Simulation summary

| formula | symmetry | system | observed | functional | remark | result |
|---|---|---|---|---|---|---|
| Li2ZrI6 | R-3 | - | - | r²SCAN+rVV10 | - | D_calc 4.71 g/cm3; decomposition energy (negative if stable) -22 meV atom⁻¹; E_coh 3.21 eV per atom |
| Li | Im-3m | at 2 GPa | Li (Im-3m) at ambient pressure: volume = 21.63 Å³/atom (293 K, diffraction) | GGA-PBEsol | - | average volume per atom 17.9 Å³/atom |
| chromium vanadate | C2/m | - | - | r²SCAN+U | - | D_calc 4.60 g/cm3 |
| Ba2AgO2Cl | R-3m | - | - | r²SCAN+rVV10 | - | shear modulus 14 GPa; Young's modulus E 38 GPa |
| HfSiC2 | P-4m2 | - | - | GGA-PBE | - | second-order elastic constant C44 31.47 GPa; Poisson's ratio (Voigt–Reuss–Hill average) 0.373; v_L (polycrystal) 5.698 km/s; polycrystalline transverse sound velocity 2.568 km/s; θ_D from the mean sound velocity 366.1 K |
| Zr(SeO3)F2 | Pnma | - | - | r²SCAN | - | D_calc 4.27 g/cm3; decomposition energy (negative if stable) 3 meV atom⁻¹; E_coh 5.23 eV per atom |
| LiAg | P4/nmm | 2 + 2 superlattice | - | GGA-PBEsol | - | electronic density of states near the Fermi level (within about 0.4 eV) 0.305 states/eV per atom; ħω_p (directional average) 6.319 eV; intraband plasma frequency ω_p (E ∥ ab) 6.615 eV; Drude ħω_p (c-axis component) 5.683 eV; directionally averaged resistivity–mean free path product 11.73 10⁻¹⁶ Ω m²; ρλ figure of merit for basal-plane transport 10.78 10⁻¹⁶ Ω m² |
| ZrTa | P4/nmm | - | - | GGA-PBEsol | - | average volume per atom 19.9 Å³/atom |
| breithauptite (NiSb) | P63/mmc | - | formation enthalpy = -66 kJ/mol (298 K, thermochemical tables) | the RPA on formation and cohesion (on PBEsol's orbitals) | - | formation energy E_f at the RPA level -0.29 eV per atom |
| CaTbAl6H | Amm2 | no spin | - | r²SCAN | - | average volume per atom 18.0 Å³/atom |
| half-Heusler lithium zinc phosphide | - | - | - | r²SCAN, of the electrons alone, at long wavelengths | - | RI 2.960; optical birefringence 0.000 |
| Mo4S3Se2Te3 | P3m1 | - | - | PBE+D3(BJ) | - | unit-cell parameter a 3.306 angstrom; c-axis lattice parameter 25.54 angstrom |
| HfSeTe | P3m1 | sheet, 3 layers | - | PBE+D3(BJ) | - | cleaving energy 0.48 J/m² |
| InCrBr3 | P2_1/c | - | - | r²SCAN+rVV10 | - | largest atomic spin magnetic moment 3.785 Bohr magnetons |
| SrRh2 | Fd-3m | - | - | GGA-PBEsol | - | average volume per atom 18.4 Å³/atom |
| (10-10)-oriented wurtzite cadmium selenide surface | P6_3mc | 15.2 Å film | - | WC | doubtful: it includes the strain energy of another functional's geometry | surface energy per unit area 0.36 J/m² |